| Formula | Space group | System | Functional | Remark | Calculated electronic band gap [eV] | lab value |
|---|---|---|---|---|---|---|
| trigonal HfZrSbAs | P3m1, No. 156 | - | GGA-PBEsol | - | 0.0 | - |
| hexagonal BaSnSi3O9 | P-6c2, No. 188 | - | HSE | - | 5.8 | - |
| Rb2Au2SeS | Amm2 | - | r²SCANh+SOC | - | 2.6 | - |
| LaP5 | P21/m | - | HSE | - | 0.6 | - |
| tetragonal ZrWIr6 | P4/mmm, No. 123 | on the lattice of TaWIr6 | HSE | - | 0.0 | - |
| tetragonal Au2ZnSiSe4 | I-4, No. 82 | - | GGA-PBEsol | - | 0.0 | - |
| cubic triiron silicide | Pm-3n, No. 223 | - | r²SCAN | - | 0.0 | Fe3Si (Fm-3m): band gap 0 eV (metallic, no gap) |
| tetragonal BaCdTiSe4 | P4/nbm, No. 125 | on the lattice of BaZnTiSe4 | HSE | - | 2.4 | - |
| monoclinic CsAuH4 | C2/c, No. 15 | - | HSE | - | 4.8 | - |
| monoclinic MoGeO2 | C2/m, No. 12 | - | HSE | - | 0.0 | - |
| CsCa2Cr2H11 | I4/mmm | - | HSE | - | 4.4 | - |
| hexagonal HfMo6P4 | P-6m2, No. 187 | at 3 GPa | HSE | - | 0.0 | - |
| rhombohedral silver bismuth selenide | R-3m, No. 166 | at 3 GPa | WC | doubtful: the gap is so narrow that the bands may be crossed or inverted | 0.1 | AgBiSe2 (P-3m1) at ambient pressure: band gap 0.6 eV (at an unstated temperature) |
| rhombohedral TeSe3 | R-3c, No. 167 | - | HSE | - | 0.0 | - |
| monoclinic YCoZn11 | C2/m, No. 12 | - | r²SCAN | - | 0.0 | - |
| orthorhombic SrPbO2 | Pmc21, No. 26 | - | HSE | - | 2.1 | - |
| cubic Zn2Ge3O8 | P4332, No. 212 | - | r²SCAN | - | 3.4 | - |
| orthorhombic niobium pentoxide | Cmmm, No. 65 | - | HSE | - | 2.9 | Nb2O5 (U3O8 type): band gap 3.3 eV |
| tetragonal silver lanthanum molybdate | I-4, No. 82 | +3% biaxial strain in the (001) plane, other dimensions held | DD-RSH-CAM | - | 5.8 | - |
| GaAlSb2 | I-42d | - | HSE | - | 1.4 | - |
| orthorhombic La4Ga6O15 | Ima2, No. 46 | - | r²SCANh | - | 4.6 | - |
| tetragonal Ge2Cu3ZnO6 | P4mm, No. 99 | on the lattice of Ge2Sn3ZnO6 | rVV10 | - | 0.0 | - |
| tetragonal BaCrS2 | P4/nmm, No. 129 | (100) surface, 9.1 Å film | PBEsol+DMFT | - | 0.0 | - |
| rhombohedral CaZrP2 | R-3m, No. 166 | - | HSE | - | 0.0 | - |